When A15 Mo3Al [Pm-3n] is calculated with DFT (PBEsol), the calculated density is 8.777 g/cm³, the average nearest-neighbor distance is 2.533 Å, the cell length a is 4.920 Å and the average of the 12 shortest interatomic distances from the Al site is 2.751 Å. Experimentally, it has a density of 8.2 g/cm³ and a = 4.95 Å (A15).
We ran r²SCAN+U+rVV10 on AgMnCl3 [C2/m] and found that its volume is 22.4 Å³/atom.
We ran DFT (r2SCAN) on Bi2SnS5 [Pbam] and found that its calculated density is 6.07 g/cm³, its decomposition energy (negative if stable) is 69 meV/atom and its E_coh is 3.18 eV/atom.
We ran r²SCAN, of the electrons alone, at long wavelengths on YO(IO3) [Pca21] and found that its optical index n is 2.058 and its birefringence magnitude is 0.118.
When a sheet of SnSSe [P21/m] (1 layer) is calculated with r²SCAN+D3(BJ), the energy of cleavage is 0.28 J m-2.
When Ti4FeB7 [Pmm2] is calculated with DFT (r2SCAN), the calculated density is 4.85 g/cm³, the decomposition energy (negative if stable) is 144 meV/atom, the E_coh is 6.42 eV/atom and the D(EF) is 0.20 per eV per atom.
We ran r²SCAN+rVV10 on SrPbI4 [Pmc21] and found that its minimum optical vibrational frequency is 26 cm-1 and its frequency of the highest phonon mode is 149 cm-1.
When an ultrathin sheet of Sb2Se3 [Pnma] (2 layers) is calculated with PBE+D3(BJ), the energy of cleavage is 0.55 J m-2.
When B-doped Si with a dopant concentration of 3×10¹⁴/cm³ and +0.6% strain is calculated with effective-mass theory with HSE06 parameters and dopant level, the dopant ionisation energy is 34.1 meV and the square root of the mean-square radius is 3.05 nm.
We ran DFT (r2SCAN) on LuCrF5 [P4/mmm] and found that its calculated density is 3.81 g/cm³, its decomposition energy (negative if stable) is 115 meV/atom and its E_coh is 5.32 eV/atom.
When Y3Ru4Zn2Sn5 [Immm] is calculated with DFT (r2SCAN), the lowest optical phonon frequency ω_opt(Γ) is 63 cm-1 and the highest Γ-point phonon frequency without LO–TO splitting is 237 cm-1.
We ran DFT (r2SCAN) on CsAlO2 [Fd-3m] and found that its volume is 16.8 Å³/atom. As measured, CsAlO2 (Fd-3m) has a volume of 16.60 Å³/atom (diffraction).
We ran DFT (r2SCAN) on MoP [I4_1md] and found that its E_form is -0.66 eV/atom.
When ordered Mg0.75Zn0.25O [P4/mmm] is calculated with PW91 (remark: doubtful: it includes the strain energy of another functional's geometry), the E_form is -2.46 eV/atom.
When ThHgAsP [R3m] is calculated with hybrid DFT (HSE06), the volume is 33.1 Å³/atom.
We ran r²SCAN+rVV10 on BiPdNbO5 [Pm] and found that its DOS effective mass md* for holes is 6.35 m₀, its separation ΔE between the top valence band and the next lower band at the hole band edge is 0.75 eV and its minimum splitting between the top two valence bands near the VBM is 0.55 eV.
When MnF4 [I41/a] is calculated with r²SCAN+U (remark: the magnetic order is undecided), the maximum local magnetic moment is 2.36 μ_B, the saturation magnetization is 0.00 T and the ferromagnetic stabilization energy relative to the lowest competing magnetic order is 0.0 meV per magnetic atom.
We ran r²SCAN, for the best-conducting or the mean polarisation on SrHg3 [P63/mmc] and found that its lowest plasmon energy ħω_p (highest-conductivity or averaged polarization) is 6.67 eV.
When ordered ZnS0.75Se0.25 [P3m1] is calculated with Stillinger-Weber (force field) (remark: without LO-TO splitting), the ω_max(Γ) is 465 cm-1.
We ran vdW-DF on fcc Al (-1% uniaxial strain along [001]) and found that its volume is 17.0 Å³/atom. Experiment gives unstrained Al (Fm-3m) a volume of 16.60 Å³/atom (diffraction).
We ran DFT (r2SCAN) on KCaO3(O2)2 [C2] and found that its saturation magnetization is 0.09 T and its ferromagnetic stabilization energy relative to the lowest competing magnetic order is -5 meV per magnetic atom.
When BaGdCuTe3 [Cmcm] is calculated with DFT (PBE), the calculated density is 6.38 g/cm³, the decomposition energy (negative if stable) is -51 meV/atom and the E_coh is 4.00 eV/atom.
When CsSbSe2 [Cc] is calculated with DFT (r2SCAN), the E_form is -0.81 eV/atom.
When Ti3HfCN3 [P4mm] is calculated with DFT (r2SCAN), the volume is 10.3 Å³/atom.
We ran optB86b-vdW on Cd(NH2)I [Pmm2] and found that its E_form is -0.35 eV/atom.
When KY(SeO3)2 [Pnma] is calculated with HSE06, on the structure from r²SCAN, the optical dielectric constant ε∞ calculated with HSE06 is 2.83.
When KSiON [Pca2_1] is calculated with DFT (r2SCAN), the net spin moment is 0.00 μ_B/atom.
When I6BrCl [P1] is calculated with r²SCAN+D4, the E_form is -0.05 eV/atom.
When Ca6As [R-3m] is calculated with DFT (r2SCAN), the volume is 41.5 Å³/atom.
When NaGeSbO5 [C2/c] is calculated with DFT (PBE), the calculated density is 4.78 g/cm³, the decomposition energy (negative if stable) is -13 meV/atom and the E_coh is 4.49 eV/atom.
When In5Te6Cl3 [Pm] is calculated with r²SCAN+rVV10, averaged at 300 K, the mean hole effective mass mh* is 0.95 m₀.
We ran EAM (force field) on ordered W0.25Mo0.75 [P2/m] and found that its volume is 15.8 Å³/atom.